Simulation summary

HfTcSn in I4/mmm by r2SCAN → theoretical band gap with SOC 0.00 eV
U3SrCs4O12 in Im-3m by r2SCAN → theoretical band gap with SOC 1.55 eV
SnPd6TeS in I4mm by r2SCAN → theoretical band gap with SOC 0.00 eV
aluminum oxide in C2/c by HSE06 → theoretical band gap with SOC 6.30 eV [measured: Al2O3 (R-3c): band gap 8.8 eV]